Crystal  Symmetry  Theory  Pressure dependence ∂νi/∂P of the highest-frequency vibration [cm-1/GPa]  Grüneisen parameter γi of the highest-wavenumber mode  Lowest Grüneisen parameter among modes from 50 cm-1 upward  Elastic bulk modulus [GPa]  measured
PrIr2B2  Fddd, orthorhombic  r2SCAN  6.6  1.66  0.59  201  -
CsFeMo2O8  P-3, trigonal  r2SCAN+U  -4.5  -0.07  -0.07  15  -
B20 CoGe  -  r2SCAN  2.6  1.33  0.79  153  -
montebrasite (LiAl(PO4)(OH))  -  r2SCAN  -4.3  -0.14  -0.15  116  -
KSb2  C2/m, monoclinic  r2SCAN+rVV10  1.6  0.19  0.0  21  -
Mn2SiO4 olivine  -  r2SCAN+U  5.3  0.71  -0.2  127  bulk modulus 129 GPa
Co21Ge2B6  Fm-3m, cubic  r2SCAN  4.2  1.73  -0.15  237  -
L12 ErPt3  -  r2SCAN  2.1  2.50  2.5  197  -
famatinite-type Cu3AsSe4  -  r2SCAN  5.0  1.52  -1.8  69  -
BaLaAlO4  P212121  r2SCAN  6.4  0.91  0.34  113  -
Cs2KNiF6  I4/mmm, tetragonal  r2SCAN+U  8.3  0.56  0.53  41  -
rhombohedral Sb2Se3  -  r2SCAN+rVV10  2.8  0.42  -0.06  32  Sb2Se3 (Pnma): bulk modulus 30 GPa (powder, pressure-volume equation of state)
monoclinic GaAlO3  -  r2SCAN  4.6  1.10  -1.0  192  -
DyAg2In  Fm-3m, cubic  r2SCAN  2.9  2.00  2.0  87  -
ErHCl  R-3m  r2SCAN+rVV10  8.6  0.24  0.23  33  -
Si  -  r2SCAN  5.2  0.98  0.98  97  bulk modulus 99 GPa (diamond)